First-principles data

DFT-r2SCAN gives DyCu4Ag [F-43m] a colour CIELAB (L*) of 82, a colour CIELAB (a*) of -5, a colour CIELAB (b*) of 7 and a colour CIELAB (C*) of 8.
r2SCAN+rVV10 predicts that Tl₂MnGeTe₄ [I4̄2m, No. 121] has a volume of 31.0 Å³/atom. Measurements on it find a volume of 30.70 Å³/atom (175 K, diffraction).
r2SCAN+rVV10 predicts that C8H6Cl2Cu2N4 [P21/c] has an electrons per atom (filled shells, Cu 3d) of 9.6, a band centre from the valence band top (filled shells, Cu 3d) of -0.98 eV, an electrons per atom (filled shells, C 2p) of 2.4, a band centre from the valence band top (filled shells, C 2p) of -6.25 eV, an electrons per atom (filled shells, N 2p) of 3.0 and a band centre from the valence band top (filled shells, N 2p) of -5.84 eV.
DFT-r2SCAN gives sodium nickel manganese telluride (NaNiMnTe₃) [P2₁/m, No. 11] a nearest neighbours (Ni–Te) of 2.54 Å, a nearest neighbours (Mn–Te) of 2.73 Å and a nearest neighbours (Na–Te) of 3.21 Å.